Simulation summary

## BaGd2O4 in Pnma
DFT-r2SCAN results
D_calc: 7.57 g cm⁻³
signed distance to the hull of all other phases (positive above): -32 meV per atom
cohesive energy E_c: 6.54 eV per atom

## Sr2Au4In5 in Immm
DFT-r2SCAN results
imaginary dielectric function ε_2 (interband only) at 3 eV: 7.1
imaginary dielectric function ε_2 (interband only) at 5 eV: 4.0

## Sr7Ir4O19 in P-1
r2SCAN and HSE06 results
electronic contribution to the dielectric constant: 5.77
ionic contribution to the dielectric constant: 14.9
refractive index (RI): 2.40
birefringence magnitude: 0.134
reflectivity below the band gap: 0.170
optical polarizability: 57.5 Å³ per formula unit

## CaMgCoNi3 in R3m
DFT-PBEsol results
remark: the magnetic order is undecided
total magnetic moment per atom: 0.4 μ_B/atom

## ZnSiF6·6H2O in R-3
DFT-HSE06 results
calculated minimum vertical gap between the valence and conduction bands: 7.72 eV
calculated band gap with SOC: 7.39 eV

## zinc blende GaAs, sulfur substituting for arsenic neighboring copper substituting for gallium (SAs–CuGa)
DFT-HSE06 results
binding energy E_b for E_F at the VBM (> 0 is attractive): 0.52 eV
binding energy E_b for E_F at midgap (> 0 is attractive): 0.96 eV
binding energy E_b for E_F at the CBM (> 0 is attractive): 0.96 eV
binding energy E_b for neutral defects (> 0 is attractive): 1.87 eV

## Mg3GeI8 in R-3m
r2SCAN+rVV10 results
mean Bader atomic volume of magnesium: 6.5 Å^3
mean Bader atomic volume of germanium: 18.8 Å^3
mean Bader atomic volume of iodine: 47.2 Å^3

## ScZr2Fe3 in P4/mmm
DFT-r2SCAN results
volume: 16 Å³/atom

## cubic BaZrO3(100)/cubic NbN(100) junction
r2SCAN+rVV10 results
remark: an idealized interface; this method failed its lab check
frozen-ion A/C of the interface: -2.7 m²/F
clamped-ion EOT penalty: -0.9 Å

## ZrGeTe4 in Cmc2_1
DFT-HSE06 results
unit cell dimension a: 4.009 Å
cell length b: 17.167 Å
lattice constant c: 11.050 Å
experiment: a = 3.986, b = 15.95, c = 11.021 Å (orthorhombic layered, single crystal XRD, on the paper's own axes)

## TmTi30C31 in R-3
DFT-r2SCAN results
elastic shear modulus: 184 GPa
Young's modulus: 445 GPa

## L21 Ni2TiIn
DFT-PBEsol results
formation energy per atom: -0.4 eV per atom
experiment: formation enthalpy = -114 kJ/mol, or -0.2954 eV/atom (298 K, direct reaction calorimetry)

## SrSnTeO6 in P312, aluminum substituting for tin (AlSn), growth conditions giving the lowest defect formation energy
r2SCAN with HSE06 band edges results
remark: further charges may be stable
formation energy E_f of the defect with charge -1 for a Fermi level at the top of the valence band: 3.11 eV

## Hf6MnZn5 in Immm
DFT-r2SCAN results
bare plasma frequency ω_pl: 2.37 eV
RMS Fermi velocity: 3.11 ×10⁵ m/s
λ × ρ_0: 27.9 ×10⁻¹⁶ Ω m²
ħω_p,min: 2.08 eV
largest principal plasma frequency: 2.65 eV
product of bulk resistivity and mean free path (ρ_0λ) along the optimal axis: 23.1 ×10⁻¹⁶ Ω m²

## NbNi/ZrO2 interface
DFT-r2SCAN results
remark: a learned potential made the glass
separated-electrode WF: 3.970 eV
unrelaxed work of adhesion: 3.010 J/m²

## Ag6AsPO8 in R3
HSE12s results
optical transition energy (median): 8.996 eV